{"formula": "AlZnPS", "sg": "R3m", "case": "hole carriers", "xc": "r2SCAN with spin–orbit coupling", "Seebeck coefficient at 900 K (doping 1e+18 per cm³) [μV/K]": 698, "Seebeck coefficient at 900 K (doping 1e+19 per cm³) [μV/K]": 500, "Seebeck coefficient at 900 K (doping 1e+20 per cm³) [μV/K]": 305, "Seebeck coefficient at 900 K (doping 1e+21 per cm³) [μV/K]": 137}
{"formula": "NiTiP", "sg": "Pnma", "xc": "DFT-r2SCAN", "phonon energy below which half of the resistivity at 77 K lies [meV]": 20}
{"formula": "C4H14N2O16Se6Zn2", "sg": "P-1", "xc": "r2SCAN+rVV10", "volume [Å³/atom]": 10.5, "experiment": "volume = 10.74 Å³/atom (293 K, diffraction)"}
{"formula": "MoPaFeO6", "sg": "P-31c", "xc": "DFT-HSE06", "calculated band gap [eV]": 0.80}
{"formula": "Sc4Ir2CoNi", "sg": "R-3m", "case": "1 + 1 superlattice", "xc": "MACE-MPA-0 (machine-learned potential)", "formation energy [eV/atom]": -0.75}
{"formula": "amorphous La18.18Hf18.18O63.64 (at.%)", "case": "C dopant on an O site (C_O)", "xc": "DFT-HSE06", "remark": "this method failed its lab check; a learned potential made the glass", "standard deviation over sites of the transition level above valence band (+2/+1) [eV]": 0.25, "standard deviation over sites of the transition level above valence band (+1/0) [eV]": 0.33, "standard deviation over sites of the transition level above valence band (0/-1) [eV]": 0.55, "standard deviation over sites of the transition level above valence band (-1/-2) [eV]": 0.33, "standard deviation over sites of the transition level above valence band (+1/-1) [eV]": 0.38, "standard deviation over sites of the transition level above valence band (0/-2) [eV]": 0.40}
{"formula": "PrBa2SbO6", "sg": "R-3", "case": "300 K", "xc": "DFT-r2SCAN", "median free path (heat carriers) [nm]": 1.6, "median speed (heat carriers) [km/s]": 1.9, "median lifetime (heat carriers) [ps]": 0.88}
{"formula": "Pt8NiPd", "sg": "P4/m", "xc": "CHGNet 0.3.0 (machine-learned potential)", "remark": "without LO-TO splitting", "highest zone-center phonon frequency [cm-1]": 153}
{"formula": "ZnHgSSe", "sg": "Cm", "xc": "HISS", "calculated widest gap near the Fermi level [eV]": 1.100, "calculated gap between filled and empty levels [eV]": 1.100}
{"formula": "Ni2Fe(10-10)", "sg": "P-62m", "case": "17.6-Å-thick slab", "xc": "HSE12", "remark": "doubtful: the cells may be in different spin or electronic states, so their differences needn't come from the stated change", "density of states within about 0.2 eV of the Fermi level [states/eV per atom]": 0.229, "spin polarisation near the Fermi level [%]": -2.87, "largest spin moment on one atom [μB]": 3.350}
{"formula": "Rh2Ca3Ge7", "sg": "Cmmm", "xc": "DFT-r2SCAN", "colour CIELAB (L*)": 77, "colour CIELAB (a*)": 4, "colour CIELAB (b*)": 2, "colour CIELAB (C*)": 5}
{"formula": "Ag2Sc2Ba2S4TeSe", "sg": "Amm2", "xc": "DFT-r2SCAN", "remark": "doubtful", "mean electronic relative permittivity": 7.054, "long-wavelength refractive index (mean over directions)": 2.656}